Computed values

1. In2B2O4SeS [Cm]: DFT-r2SCAN volume per atom 17.6 Å3/atom
2. Al2Fe3Ge [P6_3/mmc]: DFT-r2SCAN ρ 6.22 g/cm3, energy relative to competing phases 52 meV per atom, cohesive energy of the solid 4.32 eV per atom, electronic density of states at the Fermi level N(EF) 0.33 per eV per atom
3. Ga6Te4SeS [Cm], 2D sheet, 2-layer: MACE-MPA-0+D3(BJ) (machine-learned potential) cleavage energy 0.30 J m-2
4. Pt2ZrSc3 [P4/mmm]: AM05 D(E) averaged from about 0.2 eV below to about 0.2 eV above EF 0.871 states/eV per atom
5. NiRu2CoLa2 [C2/m], same cell size and shape as La2IrRu2Ni: DFT-PBEsol D(E) averaged from about 0.2 eV below to about 0.2 eV above EF 0.916 states/eV per atom, spin polarization near EF -17.14 %, largest atomic spin magnetic moment 0.824 μ_B
6. ferric orthophosphate-II, O 1s, reference: IrO2, in space group 136: DFT-r2SCAN core-level-to-VBM binding energy difference 529.14 eV, chemical shift of the core level -0.86 eV, initial-state term of the binding energy shift ΔEB -2.85 eV, final-state contribution to the CLS 1.99 eV
7. 9R-zinc monosulfide: DFT (LDA) volume per atom 18.7 Å3/atom; vs measured: ZnS (4-layer polytype, P63mc): volume = 19.81 Å³/atom (diffraction)
8. GaCoU [P-62m]: PBEsol+SOC D(E) averaged from about 0.2 eV below to about 0.2 eV above EF 1.473 states/eV per atom, largest atomic spin magnetic moment 0.961 μ_B, magnitude of the largest atomic orbital magnetic moment 0.960 μ_B
9. ordered MoS1.5Te0.5 [C2/m], 2D sheet, 2-layer: SevenNet-l3i5+D3(BJ) (machine-learned potential) cleavage energy 0.47 J m-2
10. Zn2P2S6 (zinc hexathiohypodiphosphate) [C2/m]: DFT-PBE calculated Eg^dir 2.39 eV
11. HfAsS [Immm]: DFT-r2SCAN magnitude of CQ(As) 150 MHz, highest ν_NQR(As) 77.6 MHz, sulfur electric field gradient (Vzz) -1.98 ×10²¹ V/m², ηQ(S) 0.12, magnitude of CQ(S) 3.33 MHz, highest ν_NQR(S) 1.67 MHz
12. Sn3Pd3Mg [R-3]: DFT-r2SCAN calculated energy band gap 0.00 eV
13. Mo2Ca3O7 [Cc]: r2SCAN+U, by a search for non-collinear orders net magnetic moment (non-collinear calculation) 0.00 μB per formula unit
14. Sc4RhIn [F-43m]: DFT-PBEsol ρ 5.23 g/cm3, energy relative to competing phases 19 meV per atom, electronic density of states at the Fermi level N(EF) 0.88 per eV per atom
15. CuYSrTe2S [Cmcm]: r2SCAN+rVV10 sulfur electric field gradient (Vzz) 5.54 ×10²¹ V/m², ηQ(S) 0.46, magnitude of CQ(S) 9.30 MHz, highest ν_NQR(S) 4.81 MHz
16. Ag2SrGeF8 [P2/m], (101) surface, F-terminated, with F beneath, from the bulk band edges: DFT-HSE06 E_vac − E_CBM 3.77 eV